Computed values

r2SCAN gives MoSi2-type Ti2Pd (I4/mmm) a convex hull distance ΔE_hull of 0.0 meV/atom, an E_coh per atom of 4.94 eV/atom, a DOS(E_F) of 0.58 per eV per atom, a bare Sommerfeld coefficient of 4.08 mJ/(mol K²) and a density of 7.03 g/cm3.

r2SCAN predicts that B2 Fe1 Rh1 Ru4 Ti2 (P2/m) has a convex hull distance ΔE_hull of 0.0 meV/atom, an E_coh per atom of 6.29 eV/atom, a DOS(E_F) of 0.38 per eV per atom, a bare Sommerfeld coefficient of 8.9 mJ/(mol K²) and a density of 9.13 g/cm3.

r2SCAN gives Rh7 Si2 Sr3 (R-3m) a convex hull distance ΔE_hull of 0.0 meV/atom, an E_coh per atom of 5.03 eV/atom, a DOS(E_F) of 0.61 per eV per atom, a bare Sommerfeld coefficient of 17.3 mJ/(mol K²) and a density of 7.99 g/cm3.

r2SCAN gives C2 P1 Ta4 Zn1 (P-6m2) a convex hull distance ΔE_hull of 67 meV/atom, an E_coh per atom of 7.12 eV/atom, a DOS(E_F) of 0.32 per eV per atom, a bare Sommerfeld coefficient of 6.08 mJ/(mol K²), a density of 12.62 g/cm3 and a ΔH_f (incl. SOC) of -0.634 eV/atom.

r2SCAN predicts that Zr3Cu8 (Pnma) has a convex hull distance ΔE_hull of 0.0 meV/atom, an E_coh per atom of 4.57 eV/atom, a DOS(E_F) of 0.59 per eV per atom, a bare Sommerfeld coefficient of 15.3 mJ/(mol K²) and a density of 8.23 g/cm3.

r2SCAN predicts that Pd6 Rh1 Sr12 (R-3) has a convex hull distance ΔE_hull of 84 meV/atom, an E_coh per atom of 3.09 eV/atom, a DOS(E_F) of 0.53 per eV per atom, a bare Sommerfeld coefficient of 23.8 mJ/(mol K²) and a density of 4.43 g/cm3.

r2SCAN gives NdPt2 (Fd-3m) (remark: 4f levels left out) a convex hull distance ΔE_hull of 0.0 meV/atom, a DOS(E_F) of 0.28 per eV per atom, a bare Sommerfeld coefficient of 1.95 mJ/(mol K²), a density of 15.21 g/cm3 and a ΔH_f (incl. SOC) of -1.110 eV/atom. In the lab, it shows a formation enthalpy of -293.8 kJ/mol (powder, direct synthesis calorimetry).

r2SCAN gives Ca1 Mg2 Sn3 (Cmmm) a convex hull distance ΔE_hull of 104 meV/atom, an E_coh per atom of 2.85 eV/atom, a DOS(E_F) of 0.37 per eV per atom, a bare Sommerfeld coefficient of 5.28 mJ/(mol K²), a density of 4.99 g/cm3 and a ΔH_f (incl. SOC) of -0.299 eV/atom.

r2SCAN+rVV10 predicts that K2 Np2 Pu1 Se6 (C2/m) has a convex hull distance ΔE_hull of 17 meV/atom, an E_coh per atom of 4.63 eV/atom, a DOS(E_F) of 0.25 per eV per atom, a bare Sommerfeld coefficient of 6.5 mJ/(mol K²), a density of 5.99 g/cm3 and a ΔH_f (incl. SOC) of -1.733 eV/atom.

r2SCAN+rVV10 gives Bi1 Sn2 Y1 (P4/mmm) a convex hull distance ΔE_hull of 164 meV/atom, an E_coh per atom of 3.86 eV/atom, a DOS(E_F) of 0.42 per eV per atom, a bare Sommerfeld coefficient of 3.96 mJ/(mol K²), a density of 8.21 g/cm3 and a ΔH_f (incl. SOC) of -0.400 eV/atom.

r2SCAN predicts that Au2 Nb2 Ta1 (I4/mmm) has a convex hull distance ΔE_hull of 5 meV/atom, an E_coh per atom of 5.71 eV/atom, a DOS(E_F) of 0.69 per eV per atom, a bare Sommerfeld coefficient of 8.10 mJ/(mol K²), a density of 14.31 g/cm3 and a ΔH_f (incl. SOC) of -0.201 eV/atom.

r2SCAN+rVV10 predicts that Bi2 Ca1 Rh1 (P4/nmm) has a convex hull distance ΔE_hull of 32 meV/atom, an E_coh per atom of 3.84 eV/atom, a DOS(E_F) of 0.51 per eV per atom, a bare Sommerfeld coefficient of 4.80 mJ/(mol K²), a density of 9.20 g/cm3 and a ΔH_f (incl. SOC) of -0.527 eV/atom.